DFT results

| Formula | Space group | Case | Theory | Remark | Result | experimental value |
|---|---|---|---|---|---|---|
| thallium barium lead chloride (TlBaPb2Cl8) | Pmmm | - | HSE06 | - | sizes of the largest moments within atomic spheres (Tl) 0.33 μB | - |
| Ba3AlO5 | P4/mbm | - | r2SCAN0 | - | theoretical least direct gap 1.82 eV; density 5.57 g/cm³ | - |
| RbMnBi | P4/nmm | - | DD-RSH-CAM | - | theoretical smallest direct gap 1.042 eV; largest spin moment on one atom 4.595 μB | ordered moment = 4.24 μB (powder, for Mn, 4.2 K, neutron diffraction) |
| zirconium nickel copper silicide (Zr2NiCu3Si4) | P-4m2 | - | r2SCAN | - | permittivity at 633 nm (ε1) 2.7; permittivity at 633 nm (ε2) 23 | - |
| F1 O1 P1 | P2_1 | +2.4% strain applied along the [001] axis | HSE06+BSE | - | binding energy of the lowest direct exciton 1.661 eV; energy of the lowest bright exciton 4.037 eV; refractive index at 589 nm with excitons 1.795 | - |
| L12 NbRh3 | - | - | r2SCAN | - | phonon energy below which half of the resistivity at 77 K lies 20 meV | - |
| calcium titanium sulfide | Pnma | electrons | r2SCAN with spin–orbit coupling | The undoped crystal's own electrons and holes change the coefficient by 10 μV/K or more up to 10¹⁸ per cm³ at 600 K and up to 10¹⁹ at 900 K, and the second set's often at heavier doping and lower temperature too. Those values hang on the gap, and on giving electrons and holes the same relaxation time. r2SCAN usually makes a gap too narrow. HSE06 gives these bands a gap of 1.00 eV | Seebeck coefficient at 300 K (doping 1e+18 per cm³) -581 μV/K; Seebeck coefficient at 300 K (doping 1e+19 per cm³) -384 μV/K; Seebeck coefficient at 300 K (doping 1e+20 per cm³) -194 μV/K; Seebeck coefficient at 300 K (doping 1e+21 per cm³) -54 μV/K | - |
| strontium tin telluride (Sr2SnTe3) | Immm | electrons | HSE06 with spin–orbit coupling | - | highest power factor over relaxation time (300 K) 22 ×10¹⁰ W/(m K² s); highest power factor over relaxation time (600 K) 55 ×10¹⁰ W/(m K² s); highest power factor over relaxation time (900 K) 89 ×10¹⁰ W/(m K² s) | - |
| F1 Gd1 O3 Se1 | P-1 | - | r2SCAN | - | energy above hull 26 meV/atom; cohesive energy 5.17 eV/atom; density 4.93 g/cm³ | - |
| ScZrNiRu | Pmmm | - | r2SCAN | - | permittivity at 633 nm (ε1) 3.1; permittivity at 633 nm (ε2) 17 | - |
| lanthanum nickel germanide (LaNiGe) | P-6m2 | - | optPBE-vdW | - | formation energy -0.7 eV per atom | - |
| half-Heusler HfCoBi | - | - | r2SCAN+rVV10 | - | bulk modulus 141 GPa | - |